Simulation summary

## U₄Te₃O₄ in I4/mmm, ε_[001] = +4.5%, uniaxial
HSE06 results
largest spin moment on one atom: 1.944 μB

## SrMnSn intermetallic in P4/nmm
PBEsol results
largest spin moment on one atom: 3.616 μB

## MnH₁₂TeO₉ in R3, at 3 GPa
DSH results
largest spin moment on one atom: 4.702 μB

## LaFeF₆ (lanthanum iron fluoride) in Fm-3m, (110)-plane biaxial strain: +1.6%, cell clamped out of plane
r²SCAN results
largest spin moment on one atom: 4.208 μB
energy relative to the unstrained cell: 5.402 meV/atom
mean in-plane stress, positive in tension: 2.681 GPa

## Li₂MnBr₄ (lithium manganese bromide) in Cmmm
PBEsol+SOC results
largest spin moment on one atom: 4.389 μB
largest orbital moment on one atom, in size: 0.011 μB

## CaMnTeSO8 in P3m1
PBEsol+SOC results
largest spin moment on one atom: 4.432 μB
largest orbital moment on one atom, in size: 0.001 μB

## Rb₂CrBr₄ (rubidium chromium bromide) in I4/mmm, at the lattice parameters of Rb₂CrCl₄
HSE06 results
largest spin moment on one atom: 3.675 μB

## V₂OH₂F₂ in C2/c, under +3.6% shear between [010] and [001]
r2SCAN0 results
largest spin moment on one atom: 1.968 μB

## KMn₃O₆ (potassium manganese oxide) in C2/m
r²SCAN results
largest spin moment on one atom: 2.560 μB

## Sr2CrSbO6 in C2/m, spins 120° spiral
LDA results
largest spin moment on one atom: 2.584 μB
energy relative to the parallel start: 30.51 meV per Cr atom
lab value: Sr2CrSbO6 (P-1): ordered moment 2.368 μB (for Cr, 2 K, neutron powder diffraction)

## murdochite-type Mg₆MnO₈
HSE06 results
largest spin moment on one atom: 2.984 μB

## Cr2NbVO8 in P2/m
HSE06 results
remark: doubtful: the run may have ended in a false, metastable or unconverged electronic or spin state
largest spin moment on one atom: 2.721 μB

## K₂MnCl₄Br₂ in I4/mmm, uniaxial ε_[001] = +2.4%, ε_⊥ = 0
LDA results
largest spin moment on one atom: 2.785 μB
magnetocrystalline anisotropy (positive for an easy axis): -0.040 meV/atom
magnetocrystalline anisotropy per volume (positive for an easy axis): -0.239 MJ/m³
orbital moment of the most magnetic element: 0.001 μB

## OsHBr₂Cl₄ in C2/m, -3% (100) biaxial strain
HSE06+D3 results
largest spin moment on one atom: 2.085 μB
energy relative to the unstrained cell: 4.093 meV/atom
mean in-plane stress, positive in tension: -0.802 GPa

## Sc₃FeO₆ (scandium iron oxide) in Cmc2₁, ferromagnetic configuration
LAK results
largest spin moment on one atom: 3.973 μB

## SrMgCuF₈ (strontium magnesium copper fluoride) in Cm
PBEsol results
largest spin moment on one atom: 0.548 μB
median energy of the optical transitions: 1.374 eV

## CsMoBr₆ (cesium molybdenum bromide) in R-3m
LAK results
largest spin moment on one atom: 1.153 μB

## WRhCoCu intermetallic in F-43m
LDA results
remark: doubtful
largest spin moment on one atom: 0.000 μB

## TaV2MoO6 in R3, at 7.5 GPa
PBEsol+SOC results
remark: doubtful
largest spin moment on one atom: 1.921 μB
largest orbital moment on one atom, in size: 0.035 μB

## CdMn₂TiO₆ (cadmium manganese titanium oxide) in R3, at the lattice parameters of CdMn₂SnO₆
LAK results
largest spin moment on one atom: 4.472 μB

## HfCo₆Ga₅ intermetallic in Cmmm, (010)-oriented surface, 12.2 Å thin film
HSE06 results
largest spin moment on one atom: 1.829 μB